DFT results

At the r2SCAN+U ΔSCF, scaled to measurement level, Ba2Sr2Ca2H7Cl4F in No. 25 shows an estimated lowest 4f→5d absorption energy of Ce³⁺ of 1.92 eV. At the PBEsol ΔSCF, scaled to measurement level, Li10BaLa4Al4SiO20 in No. 121 shows an estimated lowest 4f→5d absorption energy of Ce³⁺ of 3.35 eV. According to r2SCAN+U ΔSCF, scaled to measurement, La9Al5S21 in No. 146 has an estimated lowest 4f→5d absorption energy of Ce³⁺ of 2.80 eV. At the PBEsol ΔSCF, scaled to measurement level, LiBaAl3N4 in No. 84 shows an estimated lowest 4f→5d absorption energy of Ce³⁺ of 2.28 eV. According to r2SCAN+U ΔSCF, scaled to measurement, Na3GdI3Cl3 in No. 146 has an estimated lowest 4f→5d absorption energy of Ce³⁺ of 3.42 eV. According to PBEsol ΔSCF, scaled to measurement, Gd8Lu4Al17Si3O45N3 in No. 1 (site: Gd1) has an estimated lowest 4f→5d absorption energy of Ce³⁺ of 2.08 eV. According to PBEsol ΔSCF, scaled to measurement, Y2BeAlBO7 in P21 has an estimated lowest 4f→5d absorption energy of Ce³⁺ of 3.20 eV.